First-principles data

Experimentally, Bi2O3 (monoclinic, P21/c) has a formation enthalpy of -574 kJ/mol (298 K). We ran r2SCAN+rVV10 on bismuth oxide (Bi₂O₃) (P2₁/m) and found that its formation enthalpy is -1.30 eV per atom.

When Th₄C₂Cl₅ (Immm) is calculated with r2SCAN meta-GGA, the formation enthalpy is -1.61 eV per atom.

We ran r2SCAN0 on lithium metagermanate (Li₂GeO₃) (Cmc2₁) and found that its formation enthalpy is -2.15 eV per atom.

We ran r2SCAN meta-GGA on Th₂NiPt (Amm2) and found that its formation enthalpy is -0.82 eV per atom.

When P3NF6 (P63/m) is calculated with r2SCAN+D4, the formation enthalpy is -2.00 eV per atom.

In experiments on Tl2WO4 (phase not stated), the formation enthalpy is -1.716 eV/atom (298 K). When thallium tungstate (Tl₂WO₄) (F4̄3m) is calculated with r2SCAN+rVV10, the formation enthalpy is -1.43 eV per atom.

We ran r2SCAN+D4 on PI₃·H₂O (Cm) and found that its formation enthalpy is -0.43 eV per atom.

When Ni₂TiGe (Fm3̄m) is calculated with r2SCAN meta-GGA, the formation enthalpy is -0.50 eV per atom.

We ran DFT-LDA on ZrTi2C3 (I4/mmm) and found that its formation enthalpy is -0.84 eV per atom.

We ran MACE-MPA-0 (machine-learned potential) on ScCoSi (Pnma) and found that its formation enthalpy is -0.84 eV per atom.

When nitrosyl fluoride (NOF) (Pnma) is calculated with r2SCAN+D4, the formation enthalpy is -0.48 eV per atom.

We ran r2SCAN meta-GGA on KPtSi (P4/nmm) and found that its formation enthalpy is -0.50 eV per atom.

When HfZr3N4 (P4/mmm) is calculated with WC, the formation enthalpy is -2.16 eV per atom.

When HfTiGe₂ (P4/mmm) is calculated with r2SCAN meta-GGA, the formation enthalpy is -0.59 eV per atom.

When Mn2O(PO4) (C2/c) is calculated with r2SCAN+U, the formation enthalpy is -2.30 eV per atom.

When Ba₃P₁₄ (P3̄m1) is calculated with r2SCAN+rVV10, the formation enthalpy is -0.54 eV per atom.

When NaMgAlO₃ (C2/m) is calculated with r2SCAN meta-GGA, the formation enthalpy is -2.79 eV per atom.

When TlLaCd₃Se₅ (P3m1) is calculated with r2SCAN+rVV10, the formation enthalpy is -1.06 eV per atom.

We ran r2SCAN meta-GGA on LaSbO2Cl2 (Pm) and found that its formation enthalpy is -2.37 eV per atom.

When Ta₃NbNi₂ (F222) is calculated with r2SCAN meta-GGA, the formation enthalpy is -0.21 eV per atom.

We ran DFT (PBE) on In3GaN2As2 (Cmm2) and found that its formation enthalpy is 0.08 eV per atom.

We ran PBE+U on FeCr₂O₇ (C2) and found that its formation enthalpy is -1.72 eV per atom.

Measurements on MgH2 (P42/mnm) find a formation enthalpy of -75.3 kJ/mol (298.15 K). We ran r2SCAN meta-GGA on magnesium hydride (MgH₂) (I4₁/amd) and found that its formation enthalpy is -0.23 eV per atom.

When ZnBeS2 (Pna21) is calculated with r2SCAN meta-GGA, the formation enthalpy is -1.09 eV per atom.

We ran r2SCAN meta-GGA on Li₄Ba (I4/mmm) and found that its formation enthalpy is 0.04 eV per atom.

We ran r2SCAN+rVV10 on MnGeTe₂ (R3̄m) and found that its formation enthalpy is -0.25 eV per atom.

When SrHgO₂ (R3̄m) is calculated with r2SCAN meta-GGA, the formation enthalpy is -1.85 eV per atom.

When Pd₂TiTe₂ (P3̄m1) is calculated with DFT (PBEsol), the formation enthalpy is -0.49 eV per atom.

When TiMoC (R3m) is calculated with MACE-MPA-0 (machine-learned potential), the formation enthalpy is -0.46 eV per atom.

When AgGaS2 (I-42d) is measured, the formation enthalpy is -302.8 kJ/mol (298 K, EMF). We ran r2SCAN meta-GGA on chalcopyrite silver gallium sulfide and found that its formation enthalpy is -0.63 eV per atom.

In experiments on WSe2 (P63/mmc), the formation enthalpy is -185.5 kJ/mol (powder, 298.15 K, fluorine combustion calorimetry). We ran r2SCAN+D4 on 2H-tungsten diselenide and found that its formation enthalpy is -0.62 eV per atom.

Experimentally, MgTiO3 (R-3) has a formation enthalpy of -1570 kJ/mol (298 K, Kubaschewski's thermochemical tables). We ran DFT (PBEsol) on magnesium titanate (MgTiO₃) (C2/m) and found that its formation enthalpy is -3.02 eV per atom.